Nb2LaRb2O7Cl (P4/mmm, #123) was studied in r²SCAN, where its compression modulus equals 61 GPa. Within PBEsol, ScAg2BO4 (I-4, #82) is found to have a compression modulus of 138 GPa. Fe2Ba2OS2F2 (I4/mmm, #139) was studied in r²SCAN, where its compression modulus equals 75 GPa. Be2SiC2 (P-4m2, #115) was studied in r2SCAN+rVV10, where its compression modulus equals 220 GPa. Within r²SCAN, InPt7Ca2P3 (I-4m2, #119) is found to have a compression modulus of 163 GPa. TaRuMgO6 (P42nm, #102) was studied in r²SCAN, where its compression modulus equals 196 GPa. Within r²SCAN, NdCu4Au (F-43m) is found to have a compression modulus of 123 GPa. Within r2SCAN+rVV10, K2ZnV2O7 (P42/mnm) is found to have a compression modulus of 43 GPa. Pt2Zr2Hf3 (C2/m, #12) was studied in r²SCAN, where its compression modulus equals 135 GPa. Within PET-OMat-S (machine-learned potential), FeMnNi2 (P4/mmm, #123) (SL with (m, n) = (1, 1)) (remark: not the ground state) is found to have a compression modulus of 92 GPa. BiCd2Mg2Li4Sb3 (Fmm2, #42) was studied in PET-MAD-S 1.6 (machine-learned potential), where its compression modulus equals 39 GPa. BiAuZr6 (Pm-3, #200) was studied in r²SCAN, where its compression modulus equals 112 GPa. Within PET-OMat-S (machine-learned potential), Ag4TiY (Cmmm, #65) is found to have a compression modulus of 83 GPa. Within r²SCAN, LiSrVF6 (P-31c) is found to have a compression modulus of 61 GPa. Zn3Sc4Si (R-3m, #166) was studied in r²SCAN, where its compression modulus equals 86 GPa. Ba2GeTe2Se2 (P21/m) was studied in r2SCAN+rVV10, where its compression modulus equals 30 GPa. SnMgK2Te4 (I-42m, #121) was studied in r²SCAN, where its compression modulus equals 19 GPa. ZnIr2Mo (P4/mmm, #123) was studied in r²SCAN, where its compression modulus equals 265 GPa. Within r²SCAN, MgMoPd6 (P4/mmm) is found to have a compression modulus of 176 GPa. Within HSE06, Mg2GeTe4 (I-42m) (on the lattice of Mg2SiTe4) is found to have a compression modulus of 24 GPa. Nb4Co4Ga2BiSb (I-4) was studied in PET-OMat-S (machine-learned potential), where its compression modulus equals 147 GPa. Y3InN4 (R-3m) was studied in r²SCAN, where its compression modulus equals 172 GPa. AlCdRhIr (F-43m, #216) was studied in LDA+SOC, where its compression modulus equals 218 GPa. NaO2 (sodium superoxide) (Pbca, #61) was studied in r²SCAN, where its compression modulus equals 37 GPa. Within r²SCAN, Ru2GdGe2 (I4/mmm, #139) is found to have a compression modulus of 143 GPa. Within PET-OMAD-S (machine-learned potential), ordered Mg0.25Zn0.75Se (P-43m, #215) is found to have a compression modulus of 57 GPa. Within optB86b-vdW, Al2Ca3Si3O12 garnet is found to have a compression modulus of 162 GPa. Measurements on it find a bulk modulus of 168.4 GPa (cubic garnet, single crystal, Brillouin spectroscopy). Within r²SCAN, Ni12TiSi3 (P4/mmm, #123) is found to have a compression modulus of 233 GPa. CaLaFeWO6 (P1) was studied in r2SCAN+U, where its compression modulus equals 152 GPa. Mn2BaP2 (I4/mmm, #139) was studied in MS2, where its compression modulus equals 55 GPa. Within r²SCAN, Na5SiAs3 (P21/c) is found to have a compression modulus of 30 GPa. Zn4SSe2Te (R3m) was studied in Stillinger-Weber (force field), where its compression modulus equals 88 GPa.